First-principles data

## NaAgF₄ [#140]
r2SCAN results
dE_g/dP: -29.3 meV/GPa
calculated dE_g/d ln V: 1.24 eV
calculated slope of the minimum direct gap vs. ln(V/V_0): 1.20 eV
bulk modulus under hydrostatic loading: 42.2 GPa

## Zr6Co2Ir [Immm]
r2SCAN results
formation energy: -0.34 eV per atom

## Y₃AsO₇ [#63], conduction electrons
HSE06 + SOC results
maximum PF/τ at 300 K: 3.3 ×10¹⁰ W/(m K² s)
maximum PF/τ at 600 K: 9.0 ×10¹⁰ W/(m K² s)
maximum PF/τ at 900 K: 16 ×10¹⁰ W/(m K² s)

## LaCuZn [#187]
r2SCAN results
plasma frequency: 4.78 eV
rms band velocity at the Fermi level: 4.92 ×10⁵ m/s
product of resistivity and mean free path: 12.1 ×10⁻¹⁶ Ω m²
ω_p,min: 3.73 eV
largest intraband plasma frequency: 5.22 eV
ρλ product along the best axis: 10.4 ×10⁻¹⁶ Ω m²

## Rh₆ZnAs₄ [#187]
r2SCAN results
wavelength at the reflectance minimum: 550 nm
reflectivity at the bottom of the spectral dip: 47 %

## CeRh₂Ge₂ [#139]
HISS results
remark: doubtful
magnetic moment: 0.18 μB per atom

## MgAl2SiAs4 [Pc]
r²SCANh results
formation energy: -0.52 eV per atom

## ZnTe(110) deposited on BaZrN₂(001)
r²SCAN+rVV10 results
separation work: 0.29 J/m^2
shortest interatomic distance across the interface: 3.54 angstrom
interfacial dipole: 0.82 eV

## C₁₃H₁₃BrN₂O₅ [#4]
r²SCAN+rVV10 results
electric field gradient V_zz at Br: 72.1 ×10²¹ V/m²
asymmetry parameter of the electric field gradient at Br: 0.02
Br quadrupolar coupling magnitude: 538 MHz
highest nuclear quadrupole resonance frequency of bromine: 269 MHz

## Sc₆Mg₂CS [#225]
r2SCAN results
electric field gradient V_zz at S: 0.00 ×10²¹ V/m²

## Ga₂SnF₈ [#164]
r2SCAN results
average Bader volume of Ga: 7.8 Å^3
average Bader volume of Sn: 19.5 Å^3
average Bader volume of F: 15.3 Å^3

## ferroelectric lithium metaniobate [#161], under biaxial strain of +1% in the (11-20) plane, other dimensions fixed
evGW@r²SCAN results
calculated minimum direct band gap: 5.989 eV
experiment: unstrained LiNbO3 (R3c): smallest direct gap = 4.12 eV (optical absorption)

## Fe₂IrAl [#216]
r2SCAN results
density of states at the Fermi energy including spin-orbit interaction: 0.63 per eV per atom
cohesive energy including spin-orbit coupling: 5.22 eV per atom

## CaGa₆ [#123]
r2SCAN results
L* (CIELAB colour): 84
CIE a*: 1
b* value: 1
CIELAB chroma C*: 1

## Ag₂Ga₂Te₃Se [#5], Ga_Ag center
HSE06 results
remark: further charges may be stable
(2+/0) thermodynamic transition level above the valence band edge: 0.77 eV
(2+/0) thermodynamic transition level below the conduction band edge: 0.49 eV

## NaHoS₂(0001) deposited on AgCuS(100), lattice match 3
r²SCAN+rVV10 results
separation work: 0.535 J/m^2
shortest interatomic distance across the interface: 2.60 angstrom
interfacial dipole: -2.23 eV

## Na₄Cu₃FeO₈ [#166]
r²SCAN+U results
energy above the convex hull: 38 meV per atom
theoretical density: 4.75 g/cm³

## KCoC₄O₄ [#82]
HSE06 results
formation energy: -0.78 eV per atom

## Ag₇Au₂ [#189]
r2SCAN results
real part of the relative permittivity at 633 nm: -18
imaginary part of the dielectric function at 633 nm: 2.6

## I-42d ZnGeAs2(110) on I-42d CuAlSe2(110)
r²SCAN+rVV10 results
separation work: 1.37 J/m^2
shortest interatomic distance across the interface: 2.33 angstrom
interfacial dipole: -0.02 eV

## L12 Ni₃Pt
r2SCAN results
average net Bader charge per Ni atom: 0.23 e
average net Bader charge per Pt atom: -0.70 e

## Sr₂CaTe₃ [#164], at a temperature of 600 K
r²SCAN+rVV10 results
lattice thermal conductivity (k_L): 3.0 W/mK
isotopically pure lattice thermal conductivity: 3.1 W/mK
lattice contribution to the thermal conductivity with 100 nm grains: 2.4 W/mK
lattice thermal diffusivity α_L: 2.6 mm²/s
constant-volume volumetric heat capacity ρc_v: 1.17 MJ/(m³ K)
heat-capacity-weighted mean anharmonic linewidth relative to frequency (%): 2.8

## CrMn₂AlC [#123]
r2SCAN results
L* (CIELAB colour): 73
CIE a*: 2
b* value: 3
CIELAB chroma C*: 3

## CaLa₂Te₄ [#122]
r²SCAN+rVV10 results
Pugh ratio (K/G): 1.86
longitudinal acoustic velocity: 3.69 km s⁻¹
sound velocity v_T (shear mode): 2.06 km s⁻¹
average elastic wave velocity v_m: 2.30 km s⁻¹
Debye temperature T_D: 215 K
κ_L,min: 0.43 W/mK

## FeB-type hafnium monosilicide [#62], conduction electrons
HSE06 + SOC results
thermopower S with 1e+18 carriers/cm³ at 900 K: -32 μV K⁻¹
thermopower S with 1e+19 carriers/cm³ at 900 K: -33 μV K⁻¹
thermopower S with 1e+20 carriers/cm³ at 900 K: -36 μV K⁻¹
thermopower S with 1e+21 carriers/cm³ at 900 K: -51 μV K⁻¹

## YRh₄Ge₆ [#121]
r2SCAN results
real part of the relative permittivity at 633 nm: 18
imaginary part of the dielectric function at 633 nm: 20

## Ba₄Sr₅Zn₂ [#10]
r2SCAN results
calculated VBM–CBM gap: 0.00 eV

## CaTiTeO₆ [#149]
r²SCAN+rVV10 results
formation energy: -2.50 eV per atom

## Be(0001) deposited on PtS₂(0001)
r²SCAN+rVV10 results
remark: this method failed a lab check: work of separation
separation work: 0.640 J/m^2

## Cs₂CdBr₂Cl₂ [#139]
r²SCAN+rVV10 results
maximum phonon frequency: 258 cm-1
frequency of the uppermost LO branch as q → 0: 250 cm-1
first moment of the normalized phonon density of states: 96 cm-1
first-moment Debye temperature: 183 K
widest gap in the phonon density of states: 10 cm-1
zero-point energy (ZPE): 17.8 meV per atom

## rock-salt CoO [Fm-3m], double counting: following, kelvin: 600
PBEsol+DMFT at 600 K results
relative DMFT spectral weight of the magnetic ions at the poorer gap edge (taken as 0 for no gap or a gap set by a wide band): 0.00 %

## FrGdS4 [P4/nbm]
r²SCAN+rVV10 results
m_e* in the ab plane: 0.50 mₑ
conduction-band effective mass along c: 3.5 mₑ